DFT (r2SCAN) run on RhPd (P3m1), (11-20) surface, 5.4 Å film finished: work function φ = 4.88 eV
DFT (r2SCAN) run on Hf2ZrNbO (hafnium zirconium niobium oxide) (#123) finished: resistivity–mean free path product along the worst axis = 12.9 ×10⁻¹⁶ Ω m²
DFT (r2SCAN) run on ThCr2Si2-type Co2BaAs2, (101)-oriented surface, terminated by half a layer of Ba, with Co beneath finished: atom-projected moment m of the Co atoms closest to the surface = 1.54 μB
DFT (r2SCAN) run on Zr5VSb2 (zirconium vanadium antimonide) (#140) finished: logarithmic volume derivative of the magnetic moment = 5.28, bulk modulus = 104 GPa
r2SCAN with HSE06 band edges run on Li2O (Fm-3m), Zn on Li's site finished: zero-phonon line for hole capture in charge state 0 = 5.57 eV, reorganisation energy λ for hole capture by a centre of charge 0 = 1.48 eV, avg. phonon energy (h⁺ capture at q = 0) = 71 meV, lower bound on the electron–phonon coupling strength (Huang–Rhys S) for hole capture at defect charge 0 = 21.0, luminescence band maximum for radiative capture of a hole by the defect with charge 0 = 4.08 eV
DFT (r2SCAN) run on LaGaSn intermetallic (#9) finished: imaginary part of the interband dielectric function at 3 eV = 19, imaginary part of the interband dielectric function at 5 eV = 9.2
DFT (r2SCAN) run on Sr3NbFe2S9 (strontium niobium iron sulfide) (#164) finished: magnetic moment per atom = 0.56 μB/atom
DFT (r2SCAN) run on Y2MgZn7 (P-4m2) finished: volume = 18.4 Å³/atom
DFT (r2SCAN) run on Ce2OsPt3Si4 (P-4m2) finished: mean Bader effective charge QB of Ce = 1.62 e, mean Bader effective charge QB of Os = -1.15 e, mean Bader effective charge QB of Pt = -1.83 e, mean Bader effective charge QB of Si = 0.85 e
DD-RSH-CAM run on GaAg2BSSe3 (#1), (001) plane strained biaxially by +1% finished: theoretical energy band gap = 2.48 eV
DFT-PBEsol run on CaIrRhO6 (calcium iridium rhodium oxide) (#162) finished: magnetic moment per atom = 0.22 μB/atom
DFT (r2SCAN) run on Ca3Ga5 intermetallic (#63) finished: elastic constant C11 = 102 GPa, elastic constant C12 = 31.7 GPa, elastic constant C13 = 30.6 GPa, elastic constant C22 = 102 GPa, elastic constant C23 = 23.6 GPa, elastic constant C33 = 100 GPa
r2SCAN+rVV10 run on Rb2NpPuBr8 (rubidium neptunium plutonium bromide) (#2) finished: magnetic moment per atom = 0.00 μB/atom
r2SCAN+rVV10 run on WN(10-10)/ScPtSb(100) finished: shortest distance across the interface = 2.17 Å, dipole potential step across the interface = 0.794 eV
r2SCAN with HSE06 band edges run on Mg3MoN4 (Pmn21), N on Mo's site finished: PL FWHM (300 K, hole capture, initial charge -1) = 0.54 eV
r2SCAN+rVV10 run on CsCl-type TlI finished: volume = 36.7 Å³/atom [lab value: volume 36.99 Å³/atom (diffraction)]
HSE06 with r2SCAN's spin-orbit shift run on PtSTe on Mo0.5W0.5Se2 finished: theoretical Eg(Mo0.5W0.5Se2) = 1.759 eV, theoretical Eg(PtSTe) = 1.230 eV
DFT (r2SCAN) run on NbMnRuIr intermetallic (#216) finished: volume = 15.1 Å³/atom
r2SCAN+rVV10 run on La4GeBiTe2 (P2/m) finished: real dielectric function ε1(633 nm) = 7.6, optical dielectric constant (imaginary part, 633 nm) = 7.3
DFT (r2SCAN) run on B5P3Sb2 (#160), (0001) in-plane biaxial strain of +3%, no out-of-plane cell relaxation finished: lowest optical-branch frequency at the BZ center (negative for an imaginary mode) = 84.04 cm-1
r2SCAN with HSE06 band edges run on Rb2Cd(SeO3)2 (R-3m), O vacancy, in the growth that favours it most finished: defect formation energy with EF halfway between the VBM and CBM = 1.43 eV
DFT (r2SCAN) run on Mg3MnRh4 intermetallic (#47) finished: 3d-projected electron count per Mn site in the occupied bands = 5.5, normalized first moment of the occupied Mn 3d projected density of states about EF = -2.70 eV, 4d-projected electron count per Rh site in the occupied bands = 8.7, normalized first moment of the occupied Rh 4d projected density of states about EF = -2.01 eV
DFT (r2SCAN) run on Sc4MgIn5 intermetallic (#123) finished: ⟨ε2^inter⟩ (800–2500 nm) = 32
r2SCAN and HSE06 run on Gd3MnGaS7 (gadolinium manganese gallium sulfide) (#173) finished: max. polar LO freq. = 397 cm-1